{"compound": "a-Si28.5B5.8O65.7", "method": "r²SCAN+rVV10", "remark": "a learned potential made the glass; the cells have voids", "longitudinal speed of sound [km/s]": 5.38, "transverse speed of sound [km/s]": 3.18}
{"compound": "a-Si20.6B11.8Mg4.4O63.2", "method": "r²SCAN+rVV10", "remark": "a learned potential made the glass", "longitudinal speed of sound [km/s]": 5.18, "transverse speed of sound [km/s]": 3.06}
{"compound": "orthorhombic neodymium gallium oxide", "method": "vdW-DF3-opt2", "longitudinal speed of sound [km/s]": 6.15, "transverse speed of sound [km/s]": 3.30, "Debye temperature [K]": 481, "observed": "Debye temperature = 514.2 K (77 K, from elastic constants, ultrasonic elastic constants)"}
{"compound": "rock-salt columbium carbide", "method": "optB86b-vdW", "longitudinal speed of sound [km/s]": 8.70, "transverse speed of sound [km/s]": 5.19, "Debye temperature [K]": 760, "observed": "Debye temperature = 790 K (calorimetric, T³ term of the low-temperature heat capacity)"}
{"compound": "AlB2-type manganese diboride", "method": "r²SCAN+D4", "longitudinal speed of sound [km/s]": 8.90, "transverse speed of sound [km/s]": 5.62, "Debye temperature [K]": 917, "observed": "Debye temperature = 630 K (calorimetric, low-temperature heat capacity)"}
{"compound": "rock-salt europium monotelluride", "space_group": "No. 225", "method": "vdW-DF-cx", "longitudinal speed of sound [km/s]": 3.24, "transverse speed of sound [km/s]": 1.93, "Debye temperature [K]": 190, "observed": "Debye temperature = 134 K (NaCl type, diffraction, from X-ray Debye-Waller factors)"}
{"compound": "Ti2GeC MAX phase", "space_group": "P63/mmc", "method": "rVV10", "longitudinal speed of sound [km/s]": 7.23, "transverse speed of sound [km/s]": 4.32, "Debye temperature [K]": 595, "observed": "Debye temperature = 625 K (211 MAX phase, calorimetric)"}
{"compound": "ZrSiS", "space_group": "P4/nmm", "method": "optB86b-vdW", "longitudinal speed of sound [km/s]": 7.25, "transverse speed of sound [km/s]": 4.36, "Debye temperature [K]": 557}
{"compound": "a-Si–Ca–B–O–N (30.9 at.% Si, 8.3 at.% Ca, 4.3 at.% B, 16.4 at.% O and 40.1 at.% N)", "method": "r²SCAN+rVV10", "remark": "a learned potential made the glass", "longitudinal speed of sound [km/s]": 8.06, "transverse speed of sound [km/s]": 4.55}
{"compound": "a-Si–Ca–B–O–N (28.4 at.% Si, 10.9 at.% Ca, 2.5 at.% B, 32 at.% O and 26.2 at.% N)", "method": "r²SCAN+rVV10", "remark": "a learned potential made the glass", "longitudinal speed of sound [km/s]": 7.02, "transverse speed of sound [km/s]": 3.98}
{"compound": "C15 RbBi2", "method": "revTPSS", "longitudinal speed of sound [km/s]": 2.47, "transverse speed of sound [km/s]": 1.21, "Debye temperature [K]": 122, "observed": "Debye temperature = 127 K (single crystal, calorimetric, low-temperature specific heat)"}
{"compound": "cubic RbOs2O6", "space_group": "No. 227", "method": "revPBE+D3", "longitudinal speed of sound [km/s]": 5.87, "transverse speed of sound [km/s]": 3.44, "Debye temperature [K]": 463, "observed": "Debye temperature = 230 K (beta-pyrochlore, powder, 1 K, calorimetric, specific heat)"}
{"compound": "Laves phase CsBi2", "space_group": "Fd-3m", "method": "vdW-DF3-opt2", "longitudinal speed of sound [km/s]": 2.41, "transverse speed of sound [km/s]": 1.21, "Debye temperature [K]": 120, "observed": "Debye temperature = 123 K (single crystal, calorimetric, low-temperature specific heat)"}
{"compound": "tetragonal LaCoGe3", "space_group": "No. 107", "method": "r²SCAN+rVV10", "longitudinal speed of sound [km/s]": 5.02, "transverse speed of sound [km/s]": 2.86, "Debye temperature [K]": 359}
{"compound": "corundum-type divanadium trioxide", "method": "AM05", "longitudinal speed of sound [km/s]": 8.79, "transverse speed of sound [km/s]": 4.76, "Debye temperature [K]": 745, "observed": "longitudinal speed of sound = 7.517 km/s (α-Al2O3 type (trigonal), single crystal, 273 K, Hill average, ultrasonic pulse), transverse speed of sound = 4.058 km/s (α-Al2O3 type (trigonal), single crystal, 273 K, Hill average, ultrasonic pulse), Debye temperature = 621.3 K (α-Al2O3 type (trigonal), single crystal, 273 K, from elastic constants, from Hill average moduli, ultrasonic pulse)"}
{"compound": "Mn2SiO4", "space_group": "Pnma", "method": "revPBE", "longitudinal speed of sound [km/s]": 6.20, "transverse speed of sound [km/s]": 2.96, "Debye temperature [K]": 425, "observed": "longitudinal speed of sound = 6.988 km/s (olivine, single crystal, 298 K, Hill average of single-crystal constants, resonance), transverse speed of sound = 3.636 km/s (olivine, single crystal, 298 K, Hill average of single-crystal constants, resonance), Debye temperature = 535 K (300 K, from elastic constants)"}